Computed values

r2SCAN with spin–orbit coupling run on tetragonal In2MoO6 (P4_2/mnm, no. 136), positive charge carriers (holes) (remark: The undoped crystal's own electrons and holes change the coefficient by 10 μV/K or more up to 10¹⁸ per cm³ at 900 K, and the second set's often at heavier doping and lower temperature too. Those values hang on the gap, and on giving electrons and holes the same relaxation time. r2SCAN usually makes a gap too narrow. HSE06 gives these bands a gap of 2.32 eV) finished: (S²σ/τ)_max at T = 300 K = 5.2 ×10¹⁰ W/(m K² s), (S²σ/τ)_max at T = 600 K = 14 ×10¹⁰ W/(m K² s), (S²σ/τ)_max at T = 900 K = 22 ×10¹⁰ W/(m K² s)
r²SCAN run on cubic KF (Fm-3m, no. 225) finished: isotropic shear modulus = 18.1 GPa, E_iso = 46.3 GPa, aggregate Poisson's ratio = 0.279, single-crystal elastic constant C11 = 76.7 GPa, single-crystal elastic constant C12 = 14.2 GPa, single-crystal elastic constant C13 = 14.2 GPa; vs experiment: shear modulus 16.4 GPa (single crystal, Voigt-Reuss-Hill average of single-crystal constants), Young's modulus 41 GPa, Poisson's ratio 0.28, C11 64.9 GPa (single crystal, 300 K), C12 15.2 GPa (cubic, single crystal, 295 K)
PET-OMat-S (machine-learned potential) run on rhombohedral Rb5LiSbAs (R3m, no. 160) finished: single-crystal elastic constant C44 = 2.60 GPa, Poisson's ratio νH in the Hill approximation = 0.314, longitudinal acoustic velocity (polycrystalline average) = 2.379 km/s, transverse sound velocity vt of the polycrystalline aggregate = 1.239 km/s, Debye temperature (elastic) = 119.9 K
HSE06 run on tetragonal CaMg2Pd2 (I4/mmm, no. 139) finished: calculated energy band gap = 0.00 eV